Simulation summary

| crystal | space group | case | theory | remark | result | experiment |
|---|---|---|---|---|---|---|
| Pa₃CeK₄O₁₂ | Im3̄m | - | r²SCAN | - | number of electrons in occupied 6d states per Pa atom 1.7; centroid of the occupied Pa 6d PDOS (E_F = 0) -2.64 eV; number of electrons in occupied 5f states per Pa atom 1.5; centroid of the occupied Pa 5f PDOS (E_F = 0) -1.45 eV; number of electrons in occupied 2p states per O atom 4.7; centroid of the occupied O 2p PDOS (E_F = 0) -1.61 eV | - |
| Zn₂CuMgSr₂ | Ibam | - | r²SCAN | - | average net Bader charge per Sr atom 1.25 e; average net Bader charge per Mg atom 1.15 e; average net Bader charge per Cu atom -0.58 e; average net Bader charge per Zn atom -1.53 e | - |
| Ir₃NpRb₂O₁₂ | R3̄m | - | HSE06 | - | calculated bandgap energy 0.00 eV | - |
| InYO₃ | Pna2₁ | - | AM05 | - | hole conductivity effective mass (directional harmonic mean) 1.428 mₑ | - |
| V₃NbSc₄Si₄ | I4̄2m | - | r²SCAN | - | ΔH_f -0.69 eV atom⁻¹ | - |
| PbSr₂BaI₈ | P2/m | - | r²SCAN+rVV10 | - | mean atoms-in-molecules (AIM) basin volume for Ba 29.6 Å^3; mean atoms-in-molecules (AIM) basin volume for Sr 20.8 Å^3; mean atoms-in-molecules (AIM) basin volume for Pb 27.0 Å^3; mean atoms-in-molecules (AIM) basin volume for I 56.9 Å^3 | - |
| 2H-TaLiSe₂ | - | - | r²SCAN | - | elastic stiffness C11 173 GPa; elastic stiffness C12 43.2 GPa; elastic stiffness C13 36.6 GPa; elastic stiffness C33 115 GPa; elastic stiffness C44 44.6 GPa | - |
| NiZrGe half-Heusler | - | - | r²SCAN | - | lattice vibrational free energy at 50 K 36 meV per atom; lattice vibrational free energy at 100 K 34 meV per atom; lattice vibrational free energy at 200 K 20 meV per atom; lattice vibrational free energy at 298 K -5 meV per atom; lattice vibrational free energy at 600 K -124 meV per atom; lattice vibrational free energy at 1000 K -340 meV per atom | - |
| In₅Rh₆Sc | Cmmm | - | r²SCAN | - | mean atoms-in-molecules (AIM) basin volume for Sc 9.9 Å^3; mean atoms-in-molecules (AIM) basin volume for Rh 18.6 Å^3; mean atoms-in-molecules (AIM) basin volume for In 15.1 Å^3 | - |
| BaSiTeO₆ | P312 | - | r²SCAN shifted to the HSE06 gap | - | long-wavelength refractive index 1.77; clamped-ion dielectric permittivity ε(∞) 3.14; index of refraction n for 589 nm light 1.79; long-wavelength birefringence 0.035; birefringence (λ = 589 nm) 0.038; reciprocal dispersive power 51 | - |
| a-W₂₅O₇₅ | - | cerium on the tungsten site | HSE06 | this method missed its lab check; a learned potential made the glass | standard deviation of the vertical 0 → -1 trap level above the valence band edge, taken over sites 0.29 eV; standard deviation of the vertical -3 → -2 trap level above the valence band edge, taken over sites 0.48 eV | - |
| Zn₂Rh₃Ti | Cmmm | - | r²SCAN | - | calculated bandgap energy 0.00 eV | - |
| Cs₃BS₃ | P2₁/c | - | r²SCAN | - | atomic volume 34.1 Å^3/atom | volume = 33.02 Å³/atom (diffraction) |
| CrRhO4 | Cmmm | - | r²SCAN+U | - | interband imaginary permittivity ε″ at 0.5 eV 19; interband imaginary permittivity ε″ at 0.75 eV 13; interband imaginary permittivity ε″ at 1 eV 14; interband imaginary permittivity ε″ at 1.25 eV 12; interband imaginary permittivity ε″ at 1.5 eV 6.8; interband imaginary permittivity ε″ at 2 eV 3.7 | - |
| ScSbTe | I4/mmm | - | r²SCAN+rVV10 | - | elastic stiffness C11 126 GPa; elastic stiffness C12 75.1 GPa; elastic stiffness C13 26.3 GPa; elastic stiffness C33 130 GPa; elastic stiffness C44 23.9 GPa; elastic stiffness C66 69.1 GPa | - |
| C10H10CoI | Cmcm | - | r²SCAN+rVV10 | - | average net Bader charge per Co atom 0.81 e; average net Bader charge per C atom -0.13 e; average net Bader charge per H atom 0.12 e; average net Bader charge per I atom -0.75 e | - |
| MnBaSbSe₄ | Pccm | - | r²SCAN | - | atomic volume 32.7 Å^3/atom | - |
| Al₆P₄AsSb | P3m1 | - | PBEsol | - | lowest zone-center optical phonon frequency (negative if imaginary) 41.08 cm-1; average κ_L at room temperature 20.83 W m⁻¹ K⁻¹; κ_L perpendicular to c at room temperature 27.48 W m⁻¹ K⁻¹; Tr(κ_L)/3 at room temperature with zero isotopic mass variance 20.90 W m⁻¹ K⁻¹ | - |
| InPd₂Ca₂ | Immm | - | PBEsol | - | density of states within about 0.4 eV of the Fermi energy 0.531 states/eV per atom | - |
| Ca₄AsNSe | I4mm | - | r²SCAN | - | shortest Ca–N bond length 2.33 Å; shortest Ca–Se bond length 2.95 Å; shortest Ca–As bond length 2.96 Å | - |
| PdRhBaAs₂ | I4̄m2 | - | r²SCAN | - | reflectivity (450 nm) 30 %; reflectivity (550 nm) 32 %; reflectivity (633 nm) 39 %; reflectivity (650 nm) 42 % | - |
| FeIr2 | I4/mmm | - | r²SCAN + SOC | - | orbital magnetic moment of iron with spins along [110] 0.089 Bohr magnetons; orbital magnetic moment of iridium with spins along [110] -0.012 Bohr magnetons; m_L(Fe) with spins along the c direction 0.079 Bohr magnetons | - |
| Si₀.₆Ti₀.₄O₂/gallium nitride stack | - | - | dielectric-dependent PBE0 | a learned potential made the glass | calculated E_g,ins 7.065 eV | - |
| GaInN₂ | Pmc2₁ | hydrogen interstitial, in the growth that favours it most | r²SCAN with HSE06 band edges | - | E_form (E_F at midgap) 0.69 eV | - |
| TaNb4Fe4As4 | I4/m | - | r²SCAN | - | density ρ 9.22 g cm⁻³; decomposition energy (negative if stable) 87 meV per atom; cohesive energy 5.33 eV atom⁻¹; total density of states (TDOS) at E_F 0.46 per eV per atom | - |
| Fe₄₁Ni₃₀B₂₂Zr₇ metallic glass | - | - | r²SCAN | a learned potential made the glass | harmonic phonon specific heat at 500 K 0.476 J/(g K); harmonic phonon specific heat at 600 K 0.485 J/(g K) | - |
| VGa2Al | I-4m2 | - | r²SCAN | - | ΔH_f -0.27 eV atom⁻¹ | - |
| C₉H₉N₃O₄ | P1̄ | - | r²SCAN+rVV10 | - | K/G 2.46; compressional wave velocity 3.95 km s⁻¹; shear-wave speed c_s 2.03 km s⁻¹; average acoustic velocity 2.27 km s⁻¹; T_Debye 320 K; minimum lattice contribution to the thermal conductivity 0.99 W m⁻¹ K⁻¹ | - |
| Al₃PtY₂ | R3̄m | - | r²SCAN | - | elastic stiffness C11 188 GPa; elastic stiffness C12 60.7 GPa; elastic stiffness C13 63.5 GPa; elastic stiffness C33 198 GPa; elastic stiffness C44 60.5 GPa; elastic stiffness C14 -2.6 GPa | - |
| Ca2AuAl7 | P-4m2 | - | r²SCAN | - | atomic volume 20.5 Å^3/atom | - |
| K₂NaO₈ | P1̄ | - | r²SCAN | - | O–O nearest-neighbor distance 1.27 Å; shortest Na–O bond length 2.34 Å; shortest K–O bond length 2.78 Å | - |
| ZnTe | F4̄3m | complex of nitrogen on the tellurium site and chlorine on the tellurium site | HSE06 | the host may rearrange around Cl_Te–N_Te(-2) | metastable (2−/−) thermodynamic transition level above the valence band edge 1.68 eV; metastable (2−/−) thermodynamic transition level below the conduction band edge 0.56 eV | - |